Computed values

formula  symmetry  functional  remark  result  observed
Yb2TeO6  P321  HSE06  -  calculated minimum vertical gap between the valence and conduction bands 4.66 eV  -
C$_{16}$H$_{23}$N$_{3}$O$_{5}$  P1  r²SCAN+rVV10  -  calculated minimum vertical gap between the valence and conduction bands 3.04 eV  -
NdP3O9  C2221  HSE06  4f levels left out  calculated minimum vertical gap between the valence and conduction bands 7.50 eV  -
FeTiO$_{3}$ (iron(II) titanate)  P1  GW (G0W0@r²SCAN)  -  calculated minimum vertical gap between the valence and conduction bands 1.14 eV; calculated E$_{g}$ (with SOC) 1.06 eV; quasiparticle residue at the top of the valence band 0.55; CBM quasiparticle weight Z 0.64  -
AgNiFeF$_{6}$  P$\bar{3}$1c  r²SCAN+U  -  calculated minimum vertical gap between the valence and conduction bands 1.86 eV  -
MnCl$_{2}$F  C2/m  HSE06  -  calculated minimum vertical gap between the valence and conduction bands 1.89 eV  -
Co$_{2}$Ti$_{3}$P$_{6}$TeO$_{24}$  R3  HSE06  -  calculated minimum vertical gap between the valence and conduction bands 1.72 eV; calculated E$_{g}$ (with SOC) 1.72 eV  -
orthorhombic lanthanum gallate  Pnma  GW (G0W0@r²SCAN)  -  calculated minimum vertical gap between the valence and conduction bands 5.97 eV; quasiparticle residue at the top of the valence band 0.78; CBM quasiparticle weight Z 0.83; calculated E$_{g}$ (with SOC) 5.86 eV; calculated min. direct gap (incl. SOC) 5.97 eV  band gap = 4.4 eV
CaAl2Si2-type BaCd$_{2}$As$_{2}$  -  r²SCANh  -  calculated minimum vertical gap between the valence and conduction bands 1.13 eV; calculated E$_{g}$ (with SOC) 1.03 eV; density ρ 6.16 g cm⁻³; decomposition energy (negative if stable) -91 meV/atom  band gap = 0.73 eV (powder, photoluminescence)
CoCr$_{2}$SeS$_{3}$  Imm2  HSE06  -  calculated minimum vertical gap between the valence and conduction bands 1.80 eV  -
NaBaCrCl6  P312  r²SCAN+U+rVV10  -  calculated minimum vertical gap between the valence and conduction bands 3.02 eV  -
RuO$_{2}$ (ruthenium dioxide)  P2$_{1}$/c  HSE06  -  calculated minimum vertical gap between the valence and conduction bands 1.11 eV  -
Mn$_{2}$Ti$_{3}$Sb(PO$_{4}$)$_{6}$  R3  HSE06  -  calculated minimum vertical gap between the valence and conduction bands 1.93 eV; calculated E$_{g}$ (with SOC) 1.91 eV  -
Bi$_{2}$ScO$_{4}$I  P4/mmm  r2SCAN  -  calculated minimum vertical gap between the valence and conduction bands 2.46 eV; calculated E$_{g}$ (with SOC) 1.46 eV  -
CdCl$_{2}$ (cadmium chloride)  P$\bar{3}$m1  HSE06+D3  -  calculated minimum vertical gap between the valence and conduction bands 5.08 eV; calculated E$_{g}$ (with SOC) 4.97 eV; density ρ 4.18 g cm⁻³  CdCl2 (R-3m): band gap = 6.4 eV (single crystal, near-normal-incidence reflectance); CdCl2 (hexagonal, R-3m): density = 4.047 g/cm³ (298 K); CdCl2 (phase not stated): band gap = 6.7 eV (35 K, approximate, onset of interband transition above exciton peak, reflectance)
CdZrF$_{6}$ (cadmium hexafluorozirconate)  Fm$\bar{3}$m  HSE06  -  calculated minimum vertical gap between the valence and conduction bands 8.60 eV; calculated E$_{g}$ (with SOC) 8.17 eV  -